[measured] La (ccp, Fm-3m, 4 atoms per cell): volume of the conventional unit cell = 149.7 Å³
[measured] TiNi3 (D0_24, P63/mmc, Z = 4): volume of the conventional unit cell = 187.2 Å³
[measured] TbMn2 (Fd-3m, Z = 8, diffraction): volume of the conventional unit cell = 442.5 Å³
[measured] H8C4NCl3O (Cc, Z = 4, 185 K, diffraction): volume of the conventional unit cell = 880.7 Å³
[measured] HgTe (zincblende, F-43m, 8 atoms per cell, 300 K): volume of the conventional unit cell = 264.6 Å³
[measured] CrTe (hexagonal pyrrhotite structure, P63/mmc, 4 atoms per cell): volume of the conventional unit cell = 85.77 Å³
[measured] TlInSe2 (TlSe type, I4/mcm, 16 atoms per cell, 298 K, X-ray powder diffraction): volume of the conventional unit cell = 447.3 Å³
[measured] NaInW2O8 (P2/c, 24 atoms per cell, diffraction): volume of the conventional unit cell = 294.6 Å³
[measured] Mg2Th (C36, P63/mmc, Z = 8, form stable at and below 700 C): volume of the conventional unit cell = 630 Å³
[measured] SrRbFe4As4 (1144, P4/mmm, 10 atoms per cell): volume of the conventional unit cell = 203.8 Å³
[measured] ErBi (Fm-3m, 8 atoms per cell, diffraction): volume of the conventional unit cell = 236.7 Å³
[measured] LuBRh3 (Pm-3m, 5 atoms per cell, diffraction): volume of the conventional unit cell = 70.8 Å³